Simulation summary

MnZnTe<sub>2</sub>, (10-10) slab, about 11 Å thick, with sulfur in place of the outermost tellurium
functional: PBE
average nearest-neighbor distance: 2.561 Å
distance between the outermost atomic planes: 9.013 Å
nearest-neighbor distance between a substituted site and the rest of the film: 2.271 Å

SrAgSn (space group P6<sub>3</sub>/mmc, #194)
functional: r2SCAN
net magnetic moment μ: 0.2 Bohr magnetons per atom

zinc-blende cadmium selenide (space group F-43m, #216)
functional: r2SCAN
volume per atom: 29 Å^3/atom
experimental value: CdSe (P63mc): volume = 28.05 Å³/atom (diffraction)

Hg<sub>2</sub>Ta<sub>2</sub>O<sub>7</sub> (space group C2/c, #15)
functional: r2SCAN, of the electrons alone, at long wavelengths
optical index n: 2.439
double refraction: 0.138

Ba3WO6 (space group P21/c)
functional: r2SCAN
formation energy per atom: -2.9 eV per atom

lithium antimonide (space group Fm-3m, #225), under uniaxial strain of -0.5% in the [111] direction
functional: PET-MAD-S 1.6 (machine-learned potential)
volume per atom: 17 Å^3/atom
experimental value: unstrained Li3Sb (Fm-3m): volume = 17.75 Å³/atom (diffraction)

As<sub>8</sub>O<sub>11</sub> (space group P1, #1)
functional: r2SCAN
calculated Kane energy E<sub>P</sub> of the lowest direct interband transition: 0.90 eV

body-centered cubic lithium metal
functional: r2SCAN
volume per atom: 21 Å^3/atom
experimental value: volume = 21.05 Å³/atom (20 K, diffraction)

AgBiS2 (space group P3121)
functional: HSE06
calculated band gap: 1.5 eV
experimental value: AgBiS2 (phase not stated): optical gap = 0.9 eV (reflectivity)

CaBeC (space group P2<sub>1</sub>/c, #14)
functional: r2SCAN+rVV10
formation energy per atom: -0.2 eV per atom

Pd<sub>3</sub>B (space group Pnma, #62)
functional: r2SCAN
volume per atom: 13 Å^3/atom
experimental value: volume = 12.49 Å³/atom (diffraction)

HfNbC<sub>2</sub> (space group P4/mmm, #123)
functional: PBEsol
remark: without LO-TO splitting
top zone-centre optical mode: 634 cm⁻¹

Al4P2S3 (space group Cmc21)
functional: HSE06
calculated band gap: 3.8 eV

Ti2Pd2Sn (space group P4/mbm)
functional: r2SCAN
remark: the magnetic order is undecided
maximum on-site magnetic moment: 0.09 μB
saturation magnetization: 0.03 T
unsigned degree of spin polarisation at E<sub>F</sub>: 3 %
E(lowest non-FM order) − E(FM): 1 meV per magnetic atom

cristobalite-type boron arsenate, +0.5% isotropic strain within the (001) plane
functional: PBEsol
bulk modulus B: 51 GPa
experimental value: BAsO4 (I-4): bulk modulus = 49 GPa (powder, high-pressure X-ray diffraction)

NaCu<sub>4</sub>S<sub>4</sub> (space group P-3m1, #164)
functional: r2SCAN
minimum plasma frequency over polarization directions: 0.28 eV
solar absorption efficiency of a flat surface: 67 %
E<sub>p</sub>,mid/E<sub>p</sub>,max of the three principal plasma energies: 1

gamma-cuprous bromide, at 1 GPa
functional: SevenNet-0 (machine-learned potential)
volume per atom: 23 Å^3/atom
experimental value: CuBr (F-43m) at ambient pressure: volume = 23.09 Å³/atom (diffraction)

Na3LaZnS4 (space group R3m)
functional: r2SCAN+rVV10
net magnetic moment μ: 0.0 Bohr magnetons per atom

SrAl<sub>2</sub>Se<sub>4</sub> (space group Cccm, #66)
functional: DD-RSH-CAM with spin-orbit coupling
calculated band gap: 4.7 eV

gallium (space group Cmce, #64)
functional: PBE+D3
calculated band gap: 0.0 eV
experimental value: band gap = 0 eV (a metal, no gap)

HfNF (space group Pbcm)
functional: HSE06
calculated minimum direct band gap: 3.47 eV
ρ<sub>calc</sub>: 9.28 g/cm³
formation energy ΔE<sub>cp</sub> relative to the most competing phases: -52 meV atom⁻¹

K3BaBiTe (space group P-6m2)
functional: a learned potential, quasi-harmonic to first order, on a structure that the potential relaxed and DFT didn't
average linear thermal expansion coefficient at 300 K (machine-learning potential): 37.8 ×10⁻⁶ K⁻¹
average Grüneisen parameter at 300 K from a machine-learning potential: 1.92
thermal pressure coefficient at 300 K from a machine-learning potential: 2.07 MPa/K
a-axis CTE at 300 K (MLIP): 24.3 ×10⁻⁶ K⁻¹
linear thermal expansion coefficient along the b axis at 300 K from a machine-learned potential: 24.3 ×10⁻⁶ K⁻¹
coefficient of linear thermal expansion parallel to c at 300 K (machine learning force field): 64.7 ×10⁻⁶ K⁻¹

LaRe<sub>2</sub>Si<sub>2</sub> (space group I4/mmm, #139)
functional: r2SCAN
ρ<sub>calc</sub>: 10.30 g/cm³
formation energy ΔE<sub>cp</sub> relative to the most competing phases: 125 meV atom⁻¹
cohesive energy E<sub>c</sub>: 6.13 eV per atom
density of states at the Fermi level: 0.71 per eV per atom
experimental value: LaRe2Si2 (Imma): density = 10.42 g/cm³ (single crystal, X-ray density, X-ray diffraction)

wurtzite magnesium selenide
functional: r2SCAN
net magnetic moment μ: 0.0 Bohr magnetons per atom

Zr3N4 (space group Fd-3m)
functional: PBE
remark: doubtful
static k value: 156
experimental value: Zr3N4 (amorphous): static permittivity = 36 (film, grown by atomic layer deposition)

half-Heusler TaFeSb
functional: PET-OMAD
thermal pressure coefficient at 300 K from a machine-learning potential: 3.37 MPa/K

PaS (space group Fm-3m, #225)
functional: r2SCAN
maximum on-site magnetic moment: 0.49 μB
saturation magnetization: 0.20 T
unsigned degree of spin polarisation at E<sub>F</sub>: 62 %
E(lowest non-FM order) − E(FM): 8 meV per magnetic atom

CrFe<sub>2</sub>As (space group Cmcm, #63), double counting: fixed, kelvin: 600
functional: PBEsol+DMFT at 600 K with a fixed double counting
DMFT magnetic-ion character of the band-edge states (lesser of the two edge values, 0 if there is no gap or a broad band defines it): 0.0 %

TeO2 (space group Fdd2)
functional: DD-RSH-CAM with spin-orbit coupling
calculated E<sub>g</sub>^dir − E<sub>g</sub> (DD-RSH-CAM): 0.58 eV

TlAuTe (space group P2<sub>1</sub>3, #198)
functional: r2SCAN
electronic contribution to the dielectric constant: 17.98
min. optical phonon freq. (Γ point): 11 cm⁻¹
top of the phonon spectrum at Γ with the LO–TO correction applied: 135 cm⁻¹
average frequency ω<sub>avg</sub> of the polar lattice vibrations: 36 cm⁻¹

AgPS3 (space group C2/m)
functional: r2SCAN
net magnetic moment μ: 0.0 Bohr magnetons per atom

Si–O–Si(O) dimer capped with H<sub>3</sub>C (left) and CH<sub>3</sub> (right) at +1.5% applied strain
functional: VASP (PBE, initial state)
Si 2p binding energy shift of the left atom: 0.39 eV
Si 2p core-level shift of the right atom: 0.46 eV